Calculated properties

## BeHF (C2)
r²SCAN+rVV10 results
volume: 9.1 Å³/atom

## CdCsH3 (Pm-3m)
PBEsol results
volume: 15.2 Å³/atom

## CoCs4O2Te (I41/amd)
r2SCAN results
volume: 43.9 Å³/atom

## NaS2Zr (R-3m)
rev-vdW-DF2 results
volume: 19.6 Å³/atom

## BaO3Ta (Pm-3m)
PBEsol results
volume: 13.5 Å³/atom

## BaInP (I41md), at 4.5 GPa
PBEsol results
volume: 26.4 Å³/atom

## CCl4 (P21/c)
r²SCAN+D4 results
volume: 25.0 Å³/atom

## CdCl2 (R-3m)
vdW-DF-cx results
volume: 25.1 Å³/atom
experiment: volume 24.94 Å³/atom (diffraction)

## allabogdanite (Fe2P) (Pnma)
r2SCAN results
volume: 11.1 Å³/atom
experiment: Fe2P (P-62m): volume 10.77 Å³/atom (diffraction)

## MgHgBr2 (P-3m1)
r²SCAN+rVV10 results
volume: 29.0 Å³/atom

## PtY2 (Pnma)
r2SCAN results
volume: 25.2 Å³/atom

## Al2BP3 (P3m1), biaxial ε∥ = -1.6%, (0001) plane
PBEsol results
volume: 17.0 Å³/atom

## Li2MgF4 (Cmmm)
r2SCAN results
volume: 10.1 Å³/atom

## LaPdGe (Imm2)
r2SCAN results
volume: 22.1 Å³/atom

## B2FO3Rb (P-3)
r2SCAN results
volume: 12.8 Å³/atom

## EuS4Y2 (I-42d)
r2SCAN results
volume: 21.6 Å³/atom

## Mn2O6ScTa (R3)
r²SCAN+U results
volume: 11.6 Å³/atom

## CaF3Li (Pm-3m)
PET-MAD-S 1.6 (machine-learned potential) results
volume: 10.1 Å³/atom

## LuS2Tl (R-3m)
r²SCAN+rVV10 results
volume: 24.6 Å³/atom

## GaHSiSr (P3m1)
PET-OMAD-S (machine-learned potential) results
volume: 18.0 Å³/atom
experiment: volume 19.00 Å³/atom (diffraction)

## H2O4Te (P21)
r²SCAN+rVV10 results
volume: 9.2 Å³/atom

## VSO4 (Cmcm)
r2SCAN results
volume: 11.4 Å³/atom

## BaLi2Si2 (I4/mmm)
r2SCAN results
volume: 22.4 Å³/atom

## Br6Cs2Po (Fm-3m)
r²SCAN+rVV10 results
volume: 36.5 Å³/atom
experiment: volume 36.87 Å³/atom (diffraction)